When NiTe (P63/mmc, Z = 2, room-temperature powder XRD) is measured, the unit cell volume is 72.14 Å³.

Researchers measured SrCuSn2 (Cmcm, Z = 4, diffraction) and found that its unit cell volume is 403.8 Å³.

When H4AuC2S2N3 (C2/c, 96 atoms per cell, 150 K, diffraction) is measured, the unit cell volume is 1358 Å³.

Researchers measured ThZn2 (P6/mmm, 3 atoms per cell, diffraction) and found that its unit cell volume is 63.7 Å³.

When Li2VSiO5 (P4/nmm, Z = 2, 293 K, diffraction) is measured, the unit cell volume is 179.7 Å³.

Researchers measured K2GeF6 (P-3m1, Z = 1, X-ray diffraction) and found that its unit cell volume is 127.2 Å³.

Researchers measured CdH12C6S4N2 (Pccn, 100 atoms per cell, 296 K, diffraction) and found that its unit cell volume is 1179 Å³.

When FeH4Br3N (P63, Z = 2, 295 K, powder neutron diffraction) is measured, the unit cell volume is 300.1 Å³.

Researchers measured Ce6Mg23As (Fm-3m, Z = 4, 298 K, diffraction) and found that its unit cell volume is 3095 Å³.

Researchers measured K3Ga3As4 (Pnna, Z = 4, diffraction) and found that its unit cell volume is 1033 Å³.

When Cs2NaSmCl6 (Fm-3m, 40 atoms per cell, X-ray powder diffraction) is measured, the unit cell volume is 1272 Å³.

Researchers measured Sm3OsO7 (Cmcm, 44 atoms per cell, diffraction) and found that its unit cell volume is 592 Å³.

Researchers measured MgHg2 (MoSi2 type, I4/mmm, Z = 2) and found that its unit cell volume is 129.6 Å³.

When AcOBr (PbFCl type, P4/nmm, Z = 2, X-ray diffraction) is measured, the unit cell volume is 134.9 Å³.

Researchers measured K5ThF9 (Cmc21, 60 atoms per cell, diffraction) and found that its unit cell volume is 1087 Å³.

Researchers measured MgSb2O6 (P-31m, Z = 1, powder XRD) and found that its unit cell volume is 102.9 Å³.

When PuS (NaCl type, Fm-3m, 8 atoms per cell, 298 K) is measured, the unit cell volume is 170.1 Å³.

Researchers measured V3Ni (Cr3Si type (A15), Pm-3n, Z = 2) and found that its unit cell volume is 104.6 Å³.

When Be (hex, P63/mmc, 2 atoms per cell) is measured, the unit cell volume is 16.22 Å³.

Researchers measured AlSb (cubic, F-43m, Z = 4) and found that its unit cell volume is 231.5 Å³.

When BHO2 (Pnma, 48 atoms per cell, diffraction) is measured, the unit cell volume is 488 Å³.

Researchers measured GaS (P63/mmc, Z = 4, quoted experimental value) and found that its unit cell volume is 172.6 Å³.

When ThOs4As12 (Im-3, 34 atoms per cell) is measured, the unit cell volume is 618.1 Å³.

Researchers measured Ba2NiC6O24N2H24 (P-1, Z = 1, 294 K, diffraction) and found that its unit cell volume is 584.2 Å³.